Simulation summary

## La2Co2Al (Cmmm, orthorhombic)
r2SCAN results
N(E_F): 0.51 per eV per atom

## CdHg6Se7 (R3m, rhombohedral)
Stillinger-Weber (force field) results
lowest ω_opt(Γ) (< 0 if imaginary): 19.92 cm^-1

## Mg4SiS6 (Cc, monoclinic)
r2SCAN results
elastic constant C44: 22.7 GPa
elastic constant C55: 22.2 GPa
elastic constant C66: 22.5 GPa
elastic constant C15: -3.4 GPa
elastic constant C25: 0.2 GPa
elastic constant C35: 0.7 GPa

## SrLa2Te3 (Immm, orthorhombic)
r2SCAN+rVV10 results
unscreened plasma energy of the conduction electrons: 3.89 eV
minimum Drude plasma frequency over polarization directions: 3.22 eV
lowest bulk plasmon energy: 10.40 eV
solar absorptance at zero transmittance: 62 %
visible light transmittance of a 10 nm film: 82 %
bandwidth of hyperbolic dispersion: 0.00 eV

## InGa2PSb2 (P3m1, trigonal)
HSE06 results
density of states within about 0.2 eV of the Fermi energy: 0.048 states/eV per atom

## TaNb3Ni2 (Amm2, orthorhombic), (100)-plane biaxial strain: -2.4%
HSE06 results
lowest ω_opt(Γ) (< 0 if imaginary): 118.3 cm^-1

## Sc6OsTe2 (P-62m, hexagonal)
r2SCAN+rVV10 results
ω_p,max: 2.01 eV
ratio of the highest to the intermediate plasma energy ħω_p: 1.3

## lithium niobite (LiNbO2) (P63/mmc, hexagonal), uniaxially strained by -1% along [11-20]
r2SCAN results
c lattice constant: 10.45 Å
density ρ: 5.784 g cm⁻³
nearest-neighbor distance averaged over all atoms: 2.107 Å
shortest Nb nearest-neighbour distance: 2.129 Å
maximum first-shell Nb–neighbour separation r_max: 2.140 Å
mean strain normal to the load axis: 0.192 %
expt.: unstrained LiNbO2 (P63/mmc): a = 2.9, c = 10.46 Å (experimental value quoted from earlier work)

## MgCa4O5 (I4/m, tetragonal)
HSE06 results
average volume per atom: 13.0 A^3/atom

## Y2Te2Se (R-3m, rhombohedral)
optB86b-vdW results
computed band gap: 0.62 eV

## Nd3AlS6 (Cmc21, orthorhombic)
r2SCAN+rVV10 results
effective mass of holes in the c direction: 0.60 m_0
effective hole mass parallel to a: 5.8 m_0
b-axis hole effective mass: 7.1 m_0

## K2Au2USe4 (C2/m)
r2SCAN+rVV10 shifted to the HSE06 gap results
computed absorption onset relative to the band gap: 0.00 eV
direct optical absorption onset E_onset at 10 μm⁻¹: 2.29 eV
direct-transition absorption coefficient α(589 nm): 6.4 per μm
η_max of an ideal 0.5 μm thick solar cell (direct transitions only): 30.2 %

## MgZnGeS4 (I-4, tetragonal), uniaxially strained by -2.4% along [110]
PET-OMat-S+D3(BJ) (machine-learned potential) results
average volume per atom: 20.9 A^3/atom

## Mo5Si3(101)/trigonal GeO2(10-10) interface, fit 3
r2SCAN+rVV10 results
closest atomic contact across the interface: 1.79 Å
interfacial dipole: -0.280 eV

## Ti3GaC2 (P63/mmc), holes
r2SCAN + SOC results
remark: The undoped crystal's own electrons and holes change the coefficient by 10 μV/K or more up to 10²¹ per cm³ at 300 K, up to 10²¹ at 600 K and up to 10²¹ at 900 K, and the second set's often at heavier doping and lower temperature too. Those values hang on the overlap, and on giving electrons and holes the same relaxation time. r2SCAN can close a real gap. HSE06 gives these bands no gap
thermopower at 600 K for a doping level of 1e+18 cm⁻³: 21 μV/K
thermopower at 600 K for a doping level of 1e+19 cm⁻³: 21 μV/K
thermopower at 600 K for a doping level of 1e+20 cm⁻³: 21 μV/K
thermopower at 600 K for a doping level of 1e+21 cm⁻³: 19 μV/K

## Na2Er2B2TeO10 (P21/c), at 300 K
r2SCAN results
percentage ratio of third-order to harmonic forces under classical thermal sampling: 14
100 × τ_4ph⁻¹/τ_total⁻¹ for heat-carrying modes: 9
100 × κ_C/(κ_P + κ_C): 10